1. Ca₂N(112̄0) surface (space group R3̄m), 10.7 Å thick: WC density of states N(E) averaged over approximately EF ± 0.2 eV 0.358 states/eV per atom
2. BaTlSn₄ (space group P6/mmm): r2SCAN width of the photon-energy interval showing hyperbolic behaviour 0.00 eV, chroma 1, L* colour parameter 85, CIE a* 0.00, CIE 1976 colour parameter b* -1, minimum plasma energy over polarizations 3.85 eV
3. Pa₃Ir (space group I4̄2m): r2SCAN density 15.96 g/cm^3, formation energy with respect to competing phases 34 meV per atom, atomisation energy per atom 7.01 eV per atom, DOS at EF 1.54 per eV per atom
4. K₂MgCl₄ (space group I4/mmm): HSE06@PBE calculated direct band gap 6.552 eV
5. Ag2PdCl6 (space group P-31m): HSE06 calculated min. direct gap 1.31 eV
6. NaAsF₆ (space group R3̄): HSE06 calculated electronic band gap 8.31 eV
7. ordered Mg₀.₅Hg₀.₅ (space group Pm3̄m): r2SCAN density 9.09 g/cm^3, formation energy with respect to competing phases -39 meV per atom, atomisation energy per atom 1.31 eV per atom, DOS at EF 0.31 per eV per atom
8. ScZrAl (space group P6₃/mmc): r2SCAN magnetization M 0.00 Bohr magnetons per atom
9. LiAu3 (space group Pm-3m): LDA density of states N(E) averaged over approximately EF ± 0.2 eV 0.305 states/eV per atom, average vF 7.361 10⁵ m/s, Hill shear modulus 38.95 GPa, E_Hill 107.2 GPa, stiffness matrix element C11 178.8 GPa, stiffness matrix element C12 127.5 GPa
10. SrFeO₄ (space group I4₁/amd): r²SCANh calculated electronic band gap 2.75 eV
11. Tl₂GeI₄ (space group Pbam): r²SCAN+rVV10 G 7.8 GPa, tensile modulus 20.4 GPa
12. W₂N₃ (space group P6₃/mmc): r2SCAN formation energy from the elements -0.19 eV per atom
13. ThCu2P2 (space group P-3m1): r2SCAN density 7.74 g/cm^3, formation energy with respect to competing phases 27 meV per atom, atomisation energy per atom 4.98 eV per atom
14. SrGeOSe₂ (space group P2₁2₁2₁): HSE06+D3 calculated min. direct gap 3.42 eV, density 4.86 g/cm^3, formation energy with respect to competing phases 81 meV per atom [experiment: band gap = 3.16 eV (UV-vis diffuse reflectance), density = 4.6 g/cm³ (orthorhombic, calculated from X-ray cell)]
15. 2H-MoTe₂ (space group P6₃/mmc), 2D slab, 1 monolayer: HSE06@PBE surface ionization potential 4.90 eV [experiment: MoTe2 (P63/mmc): surface ionisation energy = 4.9 eV ((0001) face, photoemission)]
16. LiNbB4 (space group Pmmm): r2SCAN formation energy from the elements -0.48 eV per atom
17. BaPoO3 (space group P21/m): r²SCAN+rVV10 magnetization M 0.00 Bohr magnetons per atom
18. AlBAs2 (space group R3m), at 5 GPa: B3LYP calculated electronic band gap 1.50 eV
19. D03 Cu₃Al, (001) in-plane biaxial strain of +2.4%, no out-of-plane cell relaxation: EAM (force field) lowest zone-center optical phonon frequency (negative if imaginary) 178.8 cm⁻¹
20. SnSb₄ (space group R3̄m): r²SCAN+rVV10 density 6.98 g/cm^3, atomisation energy per atom 2.90 eV per atom, DOS at EF 0.476 per eV per atom
21. Li3Sb (space group Fm-3m), +1% uniaxial strain along [111]: HSE06@PBE calculated electronic band gap 1.19 eV [experiment: unstrained Li3Sb (β, Fm-3m): band gap = 1.25 eV]
22. IrPd₃ (space group Pm3̄m): LDA (VWN) density of states N(E) averaged over approximately EF ± 0.4 eV 1.429 states/eV per atom
23. Ti₃CN₂ (space group I4/mmm), same cell size and shape as Zr₃CN₂: rev-vdW-DF2 calculated electronic band gap 0.00 eV
24. Na3FePtO5 (space group C2/m): r²SCAN+U density 5.98 g/cm^3, formation energy with respect to competing phases 54 meV per atom
25. Y₂ThC₂Br₂ (space group R3̄m): HSE06+D3 cell volume per atom 21.7 Å³ per atom
26. LaCoNi₄ (space group Cmmm): r2SCAN density 8.42 g/cm^3, formation energy with respect to competing phases 35 meV per atom, atomisation energy per atom 4.72 eV per atom, DOS at EF 0.75 per eV per atom
27. Tl3O2 (space group P-3m1), wavelength: 633, thickness: 10: r²SCAN, from the optical spectrum ωp,intra 3.12 eV
28. CePd₂Al₇ (space group Cmmm): r2SCAN (remark: the magnetic order is undecided) largest atomic magnetic moment 0.86 Bohr magnetons, magnitude of the spin polarization at the Fermi level 32 %
29. CaRh₆Si₃B (space group P6̄m2): r2SCAN density 8.26 g/cm^3, formation energy with respect to competing phases 113 meV per atom, atomisation energy per atom 5.74 eV per atom, DOS at EF 0.39 per eV per atom
30. NaSnAs (space group P6₃mc): PBEsol calculated direct band gap 0.498 eV [experiment: smallest direct gap = 0.76 eV (powder, diffuse reflectance)]
31. CdSe (space group Fm-3m): r²SCAN+rVV10 density 7.03 g/cm^3, formation energy with respect to competing phases 59 meV per atom, atomisation energy per atom 2.68 eV per atom [experiment: CdSe (P63mc): density = 5.66 g/cm³, cohesive energy = 2.46 eV per atom (Born-Haber cycle)]
32. AgAuTe4 (space group P2/c): r²SCAN+rVV10 density 7.96 g/cm^3, formation energy with respect to competing phases -20 meV per atom, atomisation energy per atom 2.91 eV per atom, DOS at EF 0.04 per eV per atom [experiment: density = 8.1 g/cm³]